Calculated properties

1. VSi in P2₁3: DFT-r2SCAN wavenumber of the lowest-lying optical phonon at the Brillouin zone centre (negative if imaginary) 168.1 cm^-1, average linear thermal expansion coefficient at 300 K 7.303 ppm/K, Grüneisen coefficient at a temperature of 300 K 1.516, heat capacity Cp at 300 K 43.70 J/(mol K), S(298.15 K) 43.52 J/(mol K)
2. AgAuSe₄ in P2/c: DFT-r2SCAN wavenumber of the lowest-lying optical phonon at the Brillouin zone centre (negative if imaginary) 45.45 cm^-1, average linear thermal expansion coefficient at 300 K 16.16 ppm/K, Grüneisen coefficient at a temperature of 300 K 1.020, heat capacity Cp at 300 K 146.04 J/(mol K), S(298.15 K) 249.78 J/(mol K)
3. AuCuY₂ in Fm3̄m: PET-OMAD-S (machine-learned potential) wavenumber of the lowest-lying optical phonon at the Brillouin zone centre (negative if imaginary) 58.14 cm^-1, average linear thermal expansion coefficient at 300 K 13.86 ppm/K, Grüneisen coefficient at a temperature of 300 K 1.808, heat capacity Cp at 300 K 99.88 J/(mol K), S(298.15 K) 186.76 J/(mol K)
4. ordered NbW₀.₅Mo₀.₅ in Pmmm: PET-OMAD-S (machine-learned potential) wavenumber of the lowest-lying optical phonon at the Brillouin zone centre (negative if imaginary) 149.9 cm^-1, average linear thermal expansion coefficient at 300 K 6.000 ppm/K, Grüneisen coefficient at a temperature of 300 K 1.583, heat capacity Cp at 300 K 47.48 J/(mol K), S(298.15 K) 64.12 J/(mol K)
5. Mo2IrNi in Pmmm: PET-OMAD-S (machine-learned potential) wavenumber of the lowest-lying optical phonon at the Brillouin zone centre (negative if imaginary) 122.1 cm^-1, average linear thermal expansion coefficient at 300 K 7.658 ppm/K, Grüneisen coefficient at a temperature of 300 K 2.241, heat capacity Cp at 300 K 95.56 J/(mol K), S(298.15 K) 126.56 J/(mol K)
6. V3SnN in Pm-3m: DFT-PBEsol wavenumber of the lowest-lying optical phonon at the Brillouin zone centre (negative if imaginary) 178.0 cm^-1, average linear thermal expansion coefficient at 300 K 8.539 ppm/K, Grüneisen coefficient at a temperature of 300 K 1.919, heat capacity Cp at 300 K 112.25 J/(mol K), S(298.15 K) 134.35 J/(mol K)
7. Ag₂HfMg in Fm3̄m: PET-OMAD-S (machine-learned potential) wavenumber of the lowest-lying optical phonon at the Brillouin zone centre (negative if imaginary) 97.14 cm^-1, average linear thermal expansion coefficient at 300 K 13.78 ppm/K, Grüneisen coefficient at a temperature of 300 K 1.889, heat capacity Cp at 300 K 98.00 J/(mol K), S(298.15 K) 160.96 J/(mol K)
8. Al₃PAs₂ in Imm2: DFT-r2SCAN wavenumber of the lowest-lying optical phonon at the Brillouin zone centre (negative if imaginary) 104.2 cm^-1, average linear thermal expansion coefficient at 300 K 4.001 ppm/K, Grüneisen coefficient at a temperature of 300 K 0.603, heat capacity Cp at 300 K 129.00 J/(mol K), S(298.15 K) 146.28 J/(mol K)
9. HgCu₂SiSe₄ in I4̄2m: DFT-PBEsol wavenumber of the lowest-lying optical phonon at the Brillouin zone centre (negative if imaginary) 33.89 cm^-1, average linear thermal expansion coefficient at 300 K 7.411 ppm/K, Grüneisen coefficient at a temperature of 300 K 0.876, heat capacity Cp at 300 K 188.16 J/(mol K), S(298.15 K) 306.00 J/(mol K)
10. Al₂MgGeN₄ in I4̄2m: PET-OMAD-S (machine-learned potential) wavenumber of the lowest-lying optical phonon at the Brillouin zone centre (negative if imaginary) 275.3 cm^-1, average linear thermal expansion coefficient at 300 K 3.631 ppm/K, Grüneisen coefficient at a temperature of 300 K 0.779, heat capacity Cp at 300 K 131.28 J/(mol K), S(298.15 K) 100.80 J/(mol K)
11. Hf₃MgN in Pm3̄m: PET-OMAD-S (machine-learned potential) wavenumber of the lowest-lying optical phonon at the Brillouin zone centre (negative if imaginary) 130.2 cm^-1, average linear thermal expansion coefficient at 300 K 7.536 ppm/K, Grüneisen coefficient at a temperature of 300 K 1.426, heat capacity Cp at 300 K 111.15 J/(mol K), S(298.15 K) 157.85 J/(mol K)
12. AgCoMg₂ in P4/mmm: DFT-PBEsol wavenumber of the lowest-lying optical phonon at the Brillouin zone centre (negative if imaginary) 117.9 cm^-1, average linear thermal expansion coefficient at 300 K 17.78 ppm/K, Grüneisen coefficient at a temperature of 300 K 1.789, heat capacity Cp at 300 K 96.52 J/(mol K), S(298.15 K) 128.44 J/(mol K)
13. herzenbergite (SnS), P = 4.5 GPa: PET-OMAD-S (machine-learned potential) wavenumber of the lowest-lying optical phonon at the Brillouin zone centre (negative if imaginary) 32.04 cm^-1, average linear thermal expansion coefficient at 300 K 10.37 ppm/K, Grüneisen coefficient at a temperature of 300 K 1.107, heat capacity Cp at 300 K 47.76 J/(mol K), S(298.15 K) 74.14 J/(mol K); vs experimental value: SnS (B29, Pnma) at ambient pressure: heat capacity = 49.3 J/(mol K) (298.15 K), standard entropy = 77 J/(mol K) (298.15 K); SnS (α, Pnma) at ambient pressure: linear thermal expansion coefficient = 14.1 10⁻⁶/K (300 K, average over axes)
14. double perovskite WMgBa₂O₆: PET-OMAD-S (machine-learned potential) wavenumber of the lowest-lying optical phonon at the Brillouin zone centre (negative if imaginary) 115.9 cm^-1, average linear thermal expansion coefficient at 300 K 10.99 ppm/K, Grüneisen coefficient at a temperature of 300 K 1.693, heat capacity Cp at 300 K 204.5 J/(mol K), S(298.15 K) 226.8 J/(mol K); vs experimental value: linear thermal expansion coefficient = 11.9 10⁻⁶/K (298 to 1473 K, high-temperature X-ray diffraction)
15. Al₂SrTe₄ in I422: PET-OMAD-S (machine-learned potential) wavenumber of the lowest-lying optical phonon at the Brillouin zone centre (negative if imaginary) 37.18 cm^-1, average linear thermal expansion coefficient at 300 K 17.77 ppm/K, in-plane (⊥ c) coefficient of linear thermal expansion at 300 K 19.55 ppm/K, linear thermal expansion coefficient parallel to the c axis at 300 K 14.21 ppm/K, Grüneisen coefficient at a temperature of 300 K 1.115, heat capacity Cp at 300 K 168.21 J/(mol K)
16. CsBr in R3m: DFT-PBEsol wavenumber of the lowest-lying optical phonon at the Brillouin zone centre (negative if imaginary) 44.56 cm^-1, average linear thermal expansion coefficient at 300 K 38.49 ppm/K, in-plane (⊥ c) coefficient of linear thermal expansion at 300 K 38.06 ppm/K, linear thermal expansion coefficient parallel to the c axis at 300 K 39.36 ppm/K, Grüneisen coefficient at a temperature of 300 K 1.589, heat capacity Cp at 300 K 52.26 J/(mol K); vs experimental value: CsBr (CsCl type, Pm-3m): Grüneisen parameter = 2.05 (270 K, thermal expansion); CsBr (Pm-3m): linear thermal expansion coefficient = 47.1 10⁻⁶/K (283 K), linear thermal expansion coefficient = 47.2 10⁻⁶/K (single crystal), linear thermal expansion coefficient = 47.9 10⁻⁶/K (293 to 323 K), heat capacity = 52.93 J/(mol K) (298 K)
17. WMo in Cmmm: PET-OMAD-S (machine-learned potential) wavenumber of the lowest-lying optical phonon at the Brillouin zone centre (negative if imaginary) 151.8 cm^-1, average linear thermal expansion coefficient at 300 K 5.202 ppm/K, Grüneisen coefficient at a temperature of 300 K 1.728, heat capacity Cp at 300 K 47.36 J/(mol K), S(298.15 K) 62.68 J/(mol K)
18. Cd₂MgO₃ in P3̄m1: DFT-PBEsol wavenumber of the lowest-lying optical phonon at the Brillouin zone centre (negative if imaginary) 94.21 cm^-1, average linear thermal expansion coefficient at 300 K 12.29 ppm/K, in-plane (⊥ c) coefficient of linear thermal expansion at 300 K 12.79 ppm/K, linear thermal expansion coefficient parallel to the c axis at 300 K 11.29 ppm/K, Grüneisen coefficient at a temperature of 300 K 1.805, heat capacity Cp at 300 K 131.10 J/(mol K)
19. ordered Ga₀.₂₅Al₀.₇₅Sb in Cm: DFT-PBEsol wavenumber of the lowest-lying optical phonon at the Brillouin zone centre (negative if imaginary) 41.47 cm^-1, average linear thermal expansion coefficient at 300 K 3.343 ppm/K, Grüneisen coefficient at a temperature of 300 K 0.406, heat capacity Cp at 300 K 46.10 J/(mol K), S(298.15 K) 70.22 J/(mol K)
20. Ga2AlBN4 in P-42m: DFT-PBEsol wavenumber of the lowest-lying optical phonon at the Brillouin zone centre (negative if imaginary) 199.7 cm^-1, average high-frequency dielectric constant 5.501, average linear thermal expansion coefficient at 300 K 3.574 ppm/K, Grüneisen coefficient at a temperature of 300 K 0.904, heat capacity Cp at 300 K 124.00 J/(mol K), S(298.15 K) 94.64 J/(mol K)
21. B₂PN in I4̄2d: DFT-r2SCAN wavenumber of the lowest-lying optical phonon at the Brillouin zone centre (negative if imaginary) 412.2 cm^-1, average linear thermal expansion coefficient at 300 K 2.811 ppm/K, in-plane (⊥ c) coefficient of linear thermal expansion at 300 K 2.677 ppm/K, linear thermal expansion coefficient parallel to the c axis at 300 K 3.080 ppm/K, Grüneisen coefficient at a temperature of 300 K 0.860, heat capacity Cp at 300 K 49.48 J/(mol K)
22. hR24-WB3 in R-3m: PET-OMAD-S (machine-learned potential) wavenumber of the lowest-lying optical phonon at the Brillouin zone centre (negative if imaginary) 159.2 cm^-1, average linear thermal expansion coefficient at 300 K 5.277 ppm/K, Grüneisen coefficient at a temperature of 300 K 1.543, heat capacity Cp at 300 K 60.44 J/(mol K), S(298.15 K) 50.28 J/(mol K)
23. BaS3 in Cmcm: PET-OMAD-S (machine-learned potential) wavenumber of the lowest-lying optical phonon at the Brillouin zone centre (negative if imaginary) 56.57 cm^-1, average linear thermal expansion coefficient at 300 K 28.08 ppm/K, Grüneisen coefficient at a temperature of 300 K 1.501, heat capacity Cp at 300 K 94.76 J/(mol K), S(298.15 K) 144.64 J/(mol K)
24. Al₇Rh in P4/mmm: DFT-r2SCAN wavenumber of the lowest-lying optical phonon at the Brillouin zone centre (negative if imaginary) 90.02 cm^-1, average linear thermal expansion coefficient at 300 K 14.52 ppm/K, Grüneisen coefficient at a temperature of 300 K 2.061, heat capacity Cp at 300 K 185.36 J/(mol K), S(298.15 K) 208.88 J/(mol K)
25. AlTi₃ in P6₃/mmc: DFT-r2SCAN wavenumber of the lowest-lying optical phonon at the Brillouin zone centre (negative if imaginary) 156.2 cm^-1, average linear thermal expansion coefficient at 300 K 7.566 ppm/K, in-plane (⊥ c) coefficient of linear thermal expansion at 300 K 7.361 ppm/K, linear thermal expansion coefficient parallel to the c axis at 300 K 7.976 ppm/K, Grüneisen coefficient at a temperature of 300 K 1.230, heat capacity Cp at 300 K 90.16 J/(mol K); vs experimental value: linear thermal expansion coefficient = 12 10⁻⁶/K (D0_19), linear thermal expansion coefficient = 12 10⁻⁶/K (296 to 1273 K)
26. ScCuSe2 in C2/m: PET-OMAD-S (machine-learned potential) wavenumber of the lowest-lying optical phonon at the Brillouin zone centre (negative if imaginary) 70.97 cm^-1, average linear thermal expansion coefficient at 300 K 13.15 ppm/K, Grüneisen coefficient at a temperature of 300 K 1.176, heat capacity Cp at 300 K 96.12 J/(mol K), S(298.15 K) 142.04 J/(mol K)
27. scheelite-type VYO₄: DFT-PBEsol wavenumber of the lowest-lying optical phonon at the Brillouin zone centre (negative if imaginary) 148.7 cm^-1, average linear thermal expansion coefficient at 300 K 6.511 ppm/K, Grüneisen coefficient at a temperature of 300 K 1.127, heat capacity Cp at 300 K 112.26 J/(mol K), S(298.15 K) 109.38 J/(mol K); vs experimental value: VYO4 (I41/amd): linear thermal expansion coefficient = 7.3 10⁻⁶/K; VYO4 (zircon, I41/amd): heat capacity = 115 J/(mol K) (298 K)
28. ScAlTa2O8 in Cmmm: DFT-PBEsol wavenumber of the lowest-lying optical phonon at the Brillouin zone centre (negative if imaginary) 32.88 cm^-1, average high-frequency dielectric constant 5.051, average linear thermal expansion coefficient at 300 K 4.729 ppm/K, Grüneisen coefficient at a temperature of 300 K 1.045, heat capacity Cp at 300 K 221.8 J/(mol K), S(298.15 K) 203.5 J/(mol K)
29. Al₂InPAs₂ in P3m1: DFT-PBEsol wavenumber of the lowest-lying optical phonon at the Brillouin zone centre (negative if imaginary) 46.94 cm^-1, average linear thermal expansion coefficient at 300 K 3.555 ppm/K, in-plane (⊥ c) coefficient of linear thermal expansion at 300 K 3.356 ppm/K, linear thermal expansion coefficient parallel to the c axis at 300 K 3.951 ppm/K, Grüneisen coefficient at a temperature of 300 K 0.476, heat capacity Cp at 300 K 134.16 J/(mol K)
30. Bi₂O₂Se in I4/mmm, P = 10 GPa: DFT-r2SCAN wavenumber of the lowest-lying optical phonon at the Brillouin zone centre (negative if imaginary) 76.87 cm^-1, average linear thermal expansion coefficient at 300 K 9.451 ppm/K, in-plane (⊥ c) coefficient of linear thermal expansion at 300 K 9.153 ppm/K, linear thermal expansion coefficient parallel to the c axis at 300 K 10.05 ppm/K, Grüneisen coefficient at a temperature of 300 K 1.734, heat capacity Cp at 300 K 111.10 J/(mol K); vs experimental value: Bi2O2Se (I4/mmm) at ambient pressure: linear thermal expansion coefficient = 28.2 10⁻⁶/K (along c, 298 to 398 K, X-ray diffraction)
31. ordered Mg₀.₅Cd₀.₅O in R3̄m: DFT-PBEsol wavenumber of the lowest-lying optical phonon at the Brillouin zone centre (negative if imaginary) 154.0 cm^-1, average linear thermal expansion coefficient at 300 K 11.99 ppm/K, in-plane (⊥ c) coefficient of linear thermal expansion at 300 K 12.59 ppm/K, linear thermal expansion coefficient parallel to the c axis at 300 K 10.80 ppm/K, Grüneisen coefficient at a temperature of 300 K 1.723, heat capacity Cp at 300 K 42.58 J/(mol K)
32. ScAlN2 in P3m1: DFT-PBEsol wavenumber of the lowest-lying optical phonon at the Brillouin zone centre (negative if imaginary) 208.8 cm^-1, average linear thermal expansion coefficient at 300 K 3.366 ppm/K, Grüneisen coefficient at a temperature of 300 K 0.678, heat capacity Cp at 300 K 69.12 J/(mol K), S(298.15 K) 56.28 J/(mol K)